| compound | space group | system | theory | remark | result | measured |
|---|---|---|---|---|---|---|
| YCoC | No. 131 | - | r²SCAN | - | ⟨ωph⟩ 316 cm^-1; TD derived from the average phonon frequency 606 K; widest phononic band gap 248 cm^-1; zero-point vibrational energy (ZPVE) 58.8 meV atom⁻¹; specific isochoric heat capacity cv at T = 298 K 0.375 J g⁻¹ K⁻¹ | - |
| LaInCu2O4 | P2/m | - | PET-OMAD-S (machine-learned potential) | - | atomic volume 15.7 Å3/atom | - |
| Ti2InC | No. 194 | on the r2SCAN structure | RPA | - | bulk modulus 134 GPa | bulk modulus 148 GPa (211 MAX phase, hexagonal, powder, 300 K, high-pressure synchrotron XRD in DAC) |
| Ca2Au4ZnGa3 | P-4m2 | - | r²SCAN | - | heat of formation -0.59 eV/atom | - |
| Ti6PtBi | No. 200 | (201) facet | r²SCAN | - | E_vac − EF 3.87 eV | - |
| Y7AuO12 | C2/c | far pair | r²SCAN | - | net spin magnetization integrated over the cell 4 μ_B; largest on-site spin moment 0.871 μ_B | - |
| WCrCo | No. 74 | - | PET-OMat-S (machine-learned potential) | - | bulk modulus 257 GPa | - |
| TiAlO3 | No. 148 | - | HSE06 | - | largest on-site spin moment 0.859 μ_B | - |
| Si4Ge7C5 | No. 6 | - | r²SCAN | - | d_avg (Si site to first-shell neighbours) 2.645 angstrom | - |
| BaIrIn4 | No. 51 | - | r²SCAN | - | spectral width of the hyperbolic regime 0.00 eV; mean ε2 over 800–2500 nm (interband only, no Drude term) 25 | - |
| Sc2Cu2Zn15 | No. 166 | - | r²SCAN with the coupling to phonons | - | γ (r2SCAN, with SOC correction if any) 23.77 mJ/(mol K²) | - |
| Bi2SnSe4 | R-3m | - | r²SCAN+rVV10 | - | B/G 1.65; longitudinal wave speed cL 3.08 km/s; shear sound velocity 1.78 km/s; average sound velocity 1.98 km/s; T_Debye 193 K; κ_min 0.40 W/m-K | - |
| Al4SnSe7 | No. 7 | 119Sn Mössbauer spectroscopy | r²SCAN+rVV10 | - | Sn isomer shift δ (vs. CaSnO3 or SnO2) 3.50 mm/s; Mössbauer quadrupole splitting of tin 1.11 mm/s; principal component of the electric field gradient at the tin site -12.9 ×10²¹ V/m²; tin electric field gradient (EFG) asymmetry parameter 0.49 | - |
| MnTa3Se8 | No. 44 | - | r²SCAN+rVV10 | - | Mn 3d PDOS per atom integrated over occupied states 5.5; centre of gravity of the occupied Mn 3d states with respect to the Fermi energy -3.02 eV; Ta 5d PDOS per atom integrated over occupied states 3.9; Se 4p PDOS per atom integrated over occupied states 4.4; centre of gravity of the occupied Se 4p states with respect to the Fermi energy -3.32 eV | - |
| Mg4S5O3 | No. 146 | - | MACE-MPA-0+D3(BJ) (machine-learned potential) | - | polycrystalline shear wave velocity 3.342 km/s; ΘD (elastic) 453.4 K | - |
| delafossite AgInO2 | R-3m | In 3d core level, reference: indium, in space group 139 | r²SCAN | - | BE relative to the VBM 443.22 eV; core-electron binding energy shift (ΔCEBE) -0.68 eV; core-level binding energy shift due to initial-state effects -2.24 eV; final-state part of the XPS binding energy shift 1.56 eV | - |
| Mg5Pd4Pt | P4/mmm | - | r²SCAN | - | optical absorption per unit volume of a small spherical particle in water between 400 and 700 nm 28 μm²/μm³; optical absorption per unit volume of a small spherical particle in water between 700 and 1350 nm 3.4 μm²/μm³ | - |
| PZT 80/20 (Pb5Zr4TiO15) | No. 8 | aluminum-on-titanium substitution, in the growth that favours it most | r²SCAN with HSE06 band edges | further charges may be stable | energy of formation for net charge -1 with the electron chemical potential at the VBM 2.09 eV | - |
| C8H14N2O2 | No. 2 | - | r²SCAN + spin-orbit coupling | - | spin splitting ΔEVB 0.00 meV; valence-band spin-splitting coefficient α 0.00 eV Å; conduction band spin-splitting energy 0.00 meV; spin-splitting parameter α of the conduction band 0.00 eV Å | - |
| In2GaAsSb2 | I-4m2 | - | PBEsol | without LO-TO splitting | top zone-centre optical mode 209 cm^-1 | - |
| MgMn5Ti(PO4)6 | No. 1 | - | r²SCAN+U | - | energy above hull (E_hull) 43 meV atom⁻¹; calculated density 3.33 g/cm3 | - |
| a-Si0.47Y0.45La0.08O1.735 | - | - | r²SCAN | a learned potential made the glass | calculated band gap including tail states 4.529 eV | - |
| TlErSe2 | No. 166 | - | r²SCAN+rVV10 | - | principal component of the electric field gradient at the thallium site -6.66 ×10²¹ V/m²; thallium electric field gradient (EFG) asymmetry parameter 0.00; principal component of the electric field gradient at the selenium site 2.67 ×10²¹ V/m²; selenium electric field gradient (EFG) asymmetry parameter 0.00 | - |
| Sr2In2O5 | No. 12 | strontium self-interstitial, in the growth that favours it most | r²SCAN with HSE06 band edges | further charges may be stable | energy of formation for net charge +2 with the electron chemical potential at the VBM -1.35 eV | - |